Na(110)/NbAs₂(001) junction, fit 4; r²SCAN+rVV10; ideal work of separation 2.00 J/m^2; smallest cross-interface atomic separation 2.69 Å; contact potential Vc -2.22 eV
YZrZn2 (Amm2); GGA-PBEsol; lowest zone-center optical phonon frequency (negative if imaginary) 109.8 cm^-1
hexagonal SnV₄C₂Se (P-6m2); PET-MAD-S 1.6 (machine-learned potential); mean atomic volume 12.9 A^3/atom
glassy Ta₁₉.₁La₁₃.₃O₆₇.₆; r²SCAN with HSE06's shift (remark: a learned potential made the glass); calculated optical gap E_opt from Tauc extrapolation 4.930 eV; n at 633 nm 2.060
cubic InF₃ (Pm-3m); HSE; high-frequency relative permittivity 1.96; refractive index n 1.40; double refraction 0.000; normal-incidence reflectivity from ε∞ 0.028; αe 4.09 Å³ per formula unit [experiment: InF3 (R-3c): refractive index 1.453 (at 589 nm, only one index listed)]
tetragonal In₆Pt₄Y (I-42m); r²SCAN; Vzz at the Y nucleus 8.56 ×10²¹ V/m²; yttrium electric field gradient (EFG) asymmetry parameter 0.00
SrCu2SiS4 (I-42m); r²SCAN; Fröhlich polaron coupling constant for holes 1.12; hole polaron binding energy 36 meV; polaron mass for holes 0.93 m₀; effective longitudinal optical phonon frequency 32 meV
amorphous Ge16Ga8Se49.4S26.6; r²SCAN+D3 (remark: a learned potential made the glass); energy of formation -0.202 eV/atom
orthorhombic Pb₂Y (Cmcm); r²SCAN; B0 56 GPa
HfSiO4 (I41/amd); r²SCAN; self-trapping energy of the hole polaron 0.36 eV; ε_STH − ε_VBM 1.35 eV
trigonal Zn₂Mg₂S₃Se (P3m1), +2% uniaxial strain parallel to [11-20]; LDA; E(ε) − E(0) 1.694 meV per atom; uniaxial stress (tension positive) 1.299 GPa
CsS(011)/RuP₂(010); r²SCAN+rVV10 with HSE06 band edges; ΔEv (film relative to the substrate) 0.668 eV; ΔEc (film relative to the substrate) 2.33 eV
tetragonal AlZn₃Pt₄ (I4/mmm), (101)-oriented surface, Zn termination above Pt, Zn, Pt and Zn; r²SCAN; work function φ 4.53 eV
tetragonal NbCs₂IBr₅ (I4mm); r²SCAN+rVV10; minimum niobium–bromine bond distance d_min 2.58 Å; minimum niobium–iodine bond distance d_min 2.82 Å; minimum cesium–iodine bond distance d_min 3.83 Å
orthorhombic InLaCa₂S₄ (Imma), Imma configuration, 46% heteroatomic pairs; TM (remark: doubtful: it includes the strain energy of another functional's geometry); energy difference ΔE with respect to the P2/m ordered configuration 0.308 meV per atom
trigonal Cu₂LaBaSi₂ (P-3m1); r²SCAN; shear modulus 35.5 GPa; modulus of elasticity 90.5 GPa; Poisson ratio (ν) 0.27; density 5.45 g/cm³; inverse volume compressibility 66.7 GPa; Ranganathan–Ostoja-Starzewski anisotropy index 0.03
monoclinic Ca₄Cd₂SbAsBi₂ (Cm); PET-MAD-S 1.6 (machine-learned potential); B0 38 GPa
LiMn2N3 (Cmc21); r²SCAN; density 4.05 g/cm³; energy relative to competing phases 134 meV per atom; energy of cohesion 4.16 eV/atom; density of states at the Fermi energy 0.23 per eV per atom
monoclinic La₅O₂NS₄ (C2/m), nitrogen vacancy; r²SCAN with HSE06 band edges (remark: further charges may be stable); ZPL position for electron capture by a center of charge +3 1.22 eV; relaxation energy for electron capture in charge state +3 0.57 eV; avg. phonon energy (e⁻ capture at q = +3) 28 meV; lower-bound Huang-Rhys factor for capture of an electron by the defect with charge +3 20.7; classical barrier for nonradiative electron capture in the +3 charge state 0.18 eV; emission peak energy for radiative electron capture in charge state +3 0.65 eV
monoclinic PbCa₂Br₆ (C2/m), nanosheet, N = 2 layers; rVV10; effective mass of electrons 0.74 m₀
hexagonal diamond Si (P6₃/mmc), hole carriers; HSE06 with spin–orbit coupling; (S²σ/τ)_max at room temperature 5.4 ×10¹⁰ W/(m K² s); (S²σ/τ)_max at T = 600 K 15 ×10¹⁰ W/(m K² s); (S²σ/τ)_max at T = 900 K 30 ×10¹⁰ W/(m K² s)
β-BeO; GGA-PBEsol; calculated lowest direct bandgap 7.215 eV [experiment: BeO (wurtzite, P63mc): band gap 10.6 eV]
cubic Ir₂TiMg₃ (Fd-3m); r²SCAN; volume-normalised absorption cross-section of a small spherical particle in water over 400–700 nm 9.2 μm²/μm³; volume-normalised absorption cross-section of a small spherical particle in water over 700–1350 nm 4.8 μm²/μm³
orthorhombic Mg₂GeO₄ (Imma), at a pressure of 8 GPa; GGA-PBEsol; lowest zone-center optical phonon frequency (negative if imaginary) 154.9 cm^-1; mean high-frequency relative permittivity 3.404; long-wavelength index of refraction (isotropic average) 1.845 [experiment: Mg2GeO4 (Fd-3m) at ambient pressure: refractive index 1.769 (powder, at 589 nm, grain immersion in white light)]